NaCl-type hafnium carbide was studied in MS2, where its atomic volume equals 12 Å³/atom. LiAu3 in Pm-3m, no. 221 was studied in r2SCAN meta-GGA, where its atomic volume equals 16 Å³/atom. Experimentally, it has a volume of 15.68 Å³/atom (diffraction). Within r2SCAN+rVV10, Sn2K2S5 in C2/c, no. 15 is found to have an atomic volume of 26 Å³/atom. Ni2Sn3 in P63/mmc was studied in PET-OMAD-S (machine-learned potential), where its atomic volume equals 18 Å³/atom. normal spinel magnesium aluminate (-0.75% [111] uniaxial strain) was studied in MACE-MPA-0 (machine-learned potential), where its atomic volume equals 10 Å³/atom. Experimentally, unstrained MgAl2O4 (Fd-3m) has a volume of 9.45 Å³/atom (diffraction). Al3Ga4InP8 in R3m, no. 160 was studied in r2SCAN meta-GGA, where its atomic volume equals 21 Å³/atom. β-cristobalite-type germanium dioxide in I-42d, no. 122 was studied in PBEsol+D3(BJ), where its atomic volume equals 16 Å³/atom. In experiments on GeO2 (P42/mnm), the volume is 9.23 Å³/atom (diffraction). Within r2SCAN+U, Re2CoCsO8 in C2/m, no. 12 is found to have an atomic volume of 19 Å³/atom. IrGa2O5 in C2/c, no. 15 was studied in r2SCAN+rVV10, where its atomic volume equals 10 Å³/atom. Al3Ga3La2 in Pm, no. 6 was studied in r2SCAN meta-GGA, where its atomic volume equals 22 Å³/atom. Within PET-OMAD-S (machine-learned potential), Zn2SiO4 (zinc silicate) in P-3m1, no. 164 is found to have an atomic volume of 11 Å³/atom. Experiment gives Zn2SiO4 (R-3) a volume of 12.46 Å³/atom (diffraction). ZrSc2Y2P3 in P1, no. 1 was studied in r2SCAN+rVV10, where its atomic volume equals 23 Å³/atom. BiZr2Sc in Cmcm, no. 63 was studied in PET-OMat-S (machine-learned potential), where its atomic volume equals 25 Å³/atom. Ga2ReN3 in Cmc21 was studied in r2SCAN meta-GGA, where its atomic volume equals 12 Å³/atom. SnRh4Ca2Sb3 in P-4m2, no. 115 was studied in r2SCAN meta-GGA, where its atomic volume equals 21 Å³/atom. Pd4TeS in P-6m2, no. 187 (m/n superlattice, m = 1, n = 1) was studied in optPBE-vdW, where its atomic volume equals 19 Å³/atom. nickeline (nickel arsenide) was studied in PET-OMat-S (machine-learned potential), where its atomic volume equals 14 Å³/atom. Experimentally, it has a volume of 14.07 Å³/atom (diffraction). Within r2SCAN+U, CrMg6O8 in Fm-3m, no. 225 is found to have an atomic volume of 10 Å³/atom. TiFeP in P-62m was studied in r2SCAN meta-GGA, where its atomic volume equals 12 Å³/atom. Within r2SCAN+D3(BJ), WMo3Te4Se4 in Pm, no. 6 is found to have an atomic volume of 23 Å³/atom. Within r2SCAN meta-GGA, a random alloy of Mo0.738Cr0.262Si2 in P6222 is found to have an atomic volume of 13 Å³/atom. Pd3Ni5 in P4/mmm, no. 123 was studied in r2SCAN meta-GGA, where its atomic volume equals 12 Å³/atom. Within HSE06 hybrid DFT, GaLa2Si in Pmc2_1, no. 26 is found to have an atomic volume of 27 Å³/atom. Al3Co4Ti in I4/mmm, no. 139 (at 9 gigapascals) was studied in GGA-PBEsol, where its atomic volume equals 11 Å³/atom.